First-principles data

At the r2SCAN+U level, BaCu$_2$RhF$_8$ (space group C2/m) shows an abs(C$_Q$) for Cu of 35.3 MHz, a frequency of the uppermost Cu NQR line of 17.6 MHz, a V$_{zz}$ at the Rh nucleus of 4.27 ×10²¹ V/m² and an asymmetry parameter η of the Rh EFG tensor of 0.30. At the r2SCAN level, EuCm$_3$V$_4$O$_{16}$ (space group C222) shows a formation energy relative to the convex hull of 0.0 meV atom⁻¹, a cohesion energy of 6.36 eV per atom, a density of 6.61 g/cm^3, a total magnetic moment of 13 μB per formula unit and an E$_{form}$ (SOC) of -3.118 eV per atom. At the r2SCAN+rVV10 level, La$_3$YBi$_3$ (space group P2$_1$3) shows an enthalpy of formation of -1.07 eV per atom. According to WC, ordered Mg$_{0.5}$Cd$_{0.5}$HOCl (space group P3m1) has a lowest zone-center optical phonon frequency (negative if imaginary) of 40.80 cm⁻¹. According to r2SCAN+rVV10, F-43m CdS(110) on Cmme Pb2OClF(001), fit 2 has an interface separation energy of 0.608 J m⁻², a smallest cross-interface atomic separation of 2.24 Å and an interface dipole potential of 0.176 eV. According to r2SCAN, SrGa$_2$B$_2$N (space group I4/mmm) (at a pressure of 5 GPa) has a lattice parameter a of 3.753 Å, a unit-cell parameter c of 10.98 Å, a density of 5.638 g/cm^3, a ⟨d$_{NN}$⟩ of 1.916 Å and a mean distance between the gallium site and the 4 closest atoms of 2.302 Å. At the HSEsol level, ScGe (space group Cmcm) (remark: without LO-TO splitting) shows a highest-frequency Γ mode without LO–TO splitting of 278 cm⁻¹. At the PBEsol+DMFT at 600 K with a fixed double counting, paramagnetic level, V2Fe4Si5 (space group Ibam) (double counting: fixed, kelvin: 600) shows a paramagnetic DMFT band gap of 0.0 eV, a DFT+DMFT mass enhancement factor of 1.80, a Sommerfeld constant per formula unit calculated within DMFT of 57.3 mJ/(mol K²), a largest persistent on-site moment along one axis in the paramagnetic DMFT solution of 0.70 Bohr magnetons and a largest equal-time local moment along one axis in DMFT of 1.89 Bohr magnetons. According to PBEsol, Y$_2$CoGa$_2$ (space group C2/m) has a N(E) within ~0.4 eV of E$_F$ of 0.849 states/eV per atom. According to r2SCAN+U, Cs3NpCl8 (space group Cc) has a magnetization of 0.056 T. At the r2SCAN + SOC level, ordered In$_{0.5}$Al$_{0.5}$Se (space group C2/c) (remark: The undoped crystal's own electrons and holes change the coefficient by 10 μV/K or more up to 10¹⁸ per cm³ at 600 K and up to 10¹⁹ at 900 K, and the second set's often at heavier doping and lower temperature too. Those values, of which some even have their sign reversed, hang on the gap, and on giving electrons and holes the same relaxation time. r2SCAN usually makes a gap too narrow. HSE06 gives these bands a gap of 0.56 eV) shows an intrinsic Seebeck coefficient at room temperature with DOS scattering of -521 μV/K, an intrinsic Seebeck coefficient at 600 K with DOS scattering of -295 μV/K and an intrinsic Seebeck coefficient at 900 K with DOS scattering of -220 μV/K. At the r2SCAN+rVV10 level, RuNbO$_5$ (space group P2$_1$/c) shows a largest site-resolved magnetic moment of 1.06 Bohr magnetons, a magnetization of 0.00 T and a ferromagnetic stabilization energy relative to the lowest competing magnetic order of -181 meV per magnetic atom. At the r2SCAN level, ordered HgTe$_{0.75}$S$_{0.25}$(114) (space group P$\bar{4}$m2) shows a specific surface energy of 0.14 J m⁻². At the r2SCAN level, CaRhPd$_2$Ga$_4$ (space group R$\bar{3}$m) shows an enthalpy of formation of -0.63 eV per atom. According to r2SCAN+rVV10, RbAlThS$_4$ (space group P2$_1$/m) has an abs(C$_Q$) for Al of 4.93 MHz, a frequency of the uppermost Al NQR line of 1.44 MHz, a V$_{zz}$ at the Th nucleus of 33.3 ×10²¹ V/m², an asymmetry parameter η of the Th EFG tensor of 0.68, an abs(C$_Q$) for Th of 2503 MHz and a frequency of the uppermost Th NQR line of 698 MHz. At the r2SCAN level, Ti$_4$RuS$_8$ (space group C2/m) shows a C$_{abs}$/V of a small sphere in water (400–700 nm) of 15 μm²/μm³ and a C$_{abs}$/V of a small sphere in water (700–1350 nm) of 7.5 μm²/μm³. According to PBEsol, ScSeCl (space group F$\bar{4}$3m) (remark: without LO-TO splitting) has a highest-frequency Γ mode without LO–TO splitting of 187 cm⁻¹. At the r2SCAN+rVV10 level, K$_3$La$_3$SnS$_8$ (space group R$\bar{3}$m) shows an effective hole mass parallel to the ab plane of 1.5 m_0 and a hole effective mass along the c axis of 7.3 m_0. According to r2SCAN, La$_2$PtGe$_2$ (space group C2/m) has a Ge 4s orbital occupancy per atom of 1.4, a Ge 4s-band center vs. E$_F$ (occupied states) of -8.67 eV, a Ge 4p orbital occupancy per atom of 2.9 and a Ge 4p-band center vs. E$_F$ (occupied states) of -2.60 eV. At the r2SCAN level, Ga$_2$SiN$_3$ (space group P2$_1$/c) shows an enthalpy of formation of -0.74 eV per atom. According to r2SCAN+rVV10, KZnAs (space group P$\bar{6}$m2) (at a temperature of 300 K) has a κ$_L$,a of 5.7 W/mK, a lattice contribution to the b-axis thermal conductivity of 5.7 W/mK and a κ$_{lat}$ (c axis) of 1.6 W/mK. According to r2SCAN+D3(BJ)-ATM, ordered CdSn$_{0.5}$Ge$_{0.5}$As$_2$(100) (space group I$\bar{4}$2m) (t$_{film}$ = 14.7 Å) has a surface IP of 5.01 eV. According to r2SCAN + SOC, VNiRuAl (space group F$\bar{4}$3m) has an orbital moment per V atom (M ∥ a) of -0.011 Bohr magnetons, an orbital moment per Ni atom (M ∥ a) of 0.032 Bohr magnetons and an orbital moment per Ru atom (M ∥ a) of -0.009 Bohr magnetons. At the BEEF-vdW level, RhCoNi$_4$Al$_6$ (space group Pmm2) shows a N(E) within ~0.4 eV of E$_F$ of 0.494 states/eV per atom, a degree of spin polarisation around E$_F$ of -3.01 % and a highest spin magnetic moment among all atomic sites of 0.563 Bohr magnetons. According to r2SCAN, Ni8Cu3ZnGa2Ge5 (space group P1) (remark: +0.27 eV and +0.06 eV on other faces) has a DFT-r2SCAN CH$_3$ adsorption energy of 0.02 eV. According to r2SCAN+U, Mn$_7$FeO$_{10}$Cl$_3$ (space group Fm$\bar{3}$m) has a bulk/shear modulus ratio of 2.42, a longitudinal sound velocity of 7.13 km/s, a shear-wave speed c$_s$ of 3.68 km/s, an average elastic wave velocity v$_m$ of 4.12 km/s, a Debye temperature T$_D$ of 515 K and a minimum lattice thermal conductivity of 1.4 W/mK. At the r2SCAN+rVV10 level, KMgPuCl$_6$ (space group P$\bar{3}$1c) shows a formation energy relative to the convex hull of 49 meV atom⁻¹, a cohesion energy of 3.94 eV per atom, a density of 3.30 g/cm^3 and an E$_{form}$ (SOC) of -2.334 eV per atom. According to r2SCAN+rVV10, LaCu$_2$In$_2$(111) (space group P4/nmm) has a vacuum work function of 3.89 eV. At the r2SCAN level, PbTi3O7 (space group P21/m) (-1% uniaxial strain along [100]) shows an average volume per atom of 12.2 Å3/atom. According to PBEsol, CsVCl$_3$ (space group P6$_3$/mmc) ((0001) biaxial strain, ε = +1%) (remark: doubtful: the run may have ended in a false, metastable or unconverged electronic or spin state) has a highest spin magnetic moment among all atomic sites of 1.867 Bohr magnetons, a strain energy E$_s$ of 0.072 meV atom⁻¹ and an average in-plane stress (tensile positive) of 0.386 GPa. Measurements on unstrained CsVCl3 (P63/mmc) find an ordered moment of 1.97 μB (for V, extrapolated to 0 K, by neutron scattering). According to r2SCAN, FeRh$_6$Zn (space group P4/mmm) has a maximum integrated spin magnetization within an atomic sphere of 3.34 Bohr magnetons. At the r2SCAN level, PuSF (space group P4/nmm) shows a color coordinate L* of 49, a CIELAB a* of -1, a CIELAB b* of -3 and a metric chroma C*$_{ab}$ of 3.